DFT results

PtFeMnTi [F-43m], (110) facet, 8.5 Å thick layer by LDA -> density of states within about 0.2 eV of the Fermi level 0.933 states/eV per atom, spin polarisation near the Fermi level 12.24 %, largest spin moment on one atom 3.376 μB
HoLiF4 [I4_1/a] by r2SCAN (remark: 4f levels left out) -> energy above hull 0.0 meV/atom, density 5.88 g/cm³ [measured: density = 5.72 g/cm³ (scheelite)]
TiSi [P4/mmm], on the lattice of TiAl by HSE12+SOC -> density of states within about 0.2 eV of the Fermi level 0.379 states/eV per atom
AgNi3H2P3O12 [C2/c] by r²SCAN+U -> magnetisation 0.11 T
NiSb2 [Pa-3], neutral B_i defect, 24 atoms per supercell by PBEsol -> density of states within about 0.4 eV of the Fermi level 0.384 states/eV per atom
ZnPtBa [P6_3/mmc], +2% axial strain in the [11-20] direction by r2SCAN -> lowest optical phonon at the zone centre (negative if imaginary) 46.68 cm⁻¹
ZnCu2F8 [P2_1/c] by r2SCAN -> shear modulus 20.9 GPa, Young's modulus 54.2 GPa, Poisson ratio 0.30, density 4.35 g/cm³, hydrostatic bulk modulus 40.3 GPa, universal anisotropy index 2.1
TiB [Pnma] by optB88-vdW -> volume 11 Å³ per atom [measured: volume = 10.67 Å³/atom (diffraction)]
MnNb5 [P4/mmm] by r2SCAN -> elastic constant (C11) 199 GPa, elastic constant (C12) 108 GPa, elastic constant (C13) 116 GPa, elastic constant (C33) 223 GPa, elastic constant (C44) 19.9 GPa, elastic constant (C66) 14.8 GPa
CoFeMgSc3 [R3m] by r2SCAN -> energy of formation 0.0 eV per atom
Fe3GaC [R-3m] by r2SCAN -> calculated band gap 0.0 eV
AlMnFe2 [P4/mmm] by r2SCAN -> energy of formation -0.1 eV per atom